DFT-r2SCAN predicts that CdGe2O5 in #2 has a bulk modulus K of 139 GPa. DFT-r2SCAN predicts that HfSb2 in P4/nmm has a computed band gap Eg of 0.00 eV. r2SCAN+D3(BJ) gives Sn3Se4Te2 in P3m1 a V/N of 28.3 Å³ per atom. DFT-r2SCAN predicts that AgPdSnSe4 in #74 has a CIELAB lightness L* of 65, a color coordinate a* of 4, a CIELAB b* of 2 and a metric chroma C*ab of 4. DFT (LDA) gives HfRuI6 in P-31m (+1.5% biaxial strain in the (0001) plane, other dimensions held) a computed direct gap Eg,dir of 1.076 eV. r2SCAN with HSE06 band edges predicts that a missing Te atom in double perovskite Ba2CaTeO6 (remark: further charges may be stable) has a (0/1-) acceptor level above the valence band of 2.41 eV, a (0/1-) acceptor level below the conduction band of 2.81 eV, a (1-/2-) double acceptor level above the valence band of 2.49 eV, a (1-/2-) double acceptor level below the conduction band of 2.74 eV, a (5-/6-) transition level above the valence band of 3.75 eV and a (5-/6-) transition level below the conduction band of 1.47 eV. r2SCAN+rVV10 gives Ta2Te2Se in #12 a C44 of 61.1 GPa, a C55 of 9.3 GPa, a C66 of 16.8 GPa, a C15 of 2.4 GPa and a C35 of -7.8 GPa. DFT-r2SCAN gives the 119Sn Mössbauer spectrum of AuRhSnS3 in #63 a Sn IS vs. CaSnO3 or SnO2 of 2.04 mm/s, a ΔEQ(Sn) of 1.25 mm/s, an EFG Vzz (Sn) of -14.9 ×10²¹ V/m² and an asymmetry parameter of the electric field gradient at Sn of 0.30. DFT-r2SCAN gives ScHfCo2 in #123 a V/N of 15.7 Å³ per atom. r2SCAN+rVV10 predicts that EuCuCmTe3 in #63 has a magnitude of e²qQ/h at the Cu site of 3.77 MHz and a highest-frequency Cu NQR line of 2.17 MHz. CAM-B3LYP predicts that InGa3N4 in #215 (-1% uniaxial strain along [110]) has a computed band gap Eg of 5.04 eV. When InGa3N4 (alloy, P63mc) is measured, the band gap is 2.55 eV (film, 105 nm, 295 K, optical transmission). DFT-r2SCAN gives a (0 0 1)-oriented surface of HfZr3O8 in #121 (outermost layer 2 O, subsurface HfZr, from the bulk band edges) a surface ionization energy of 8.24 eV.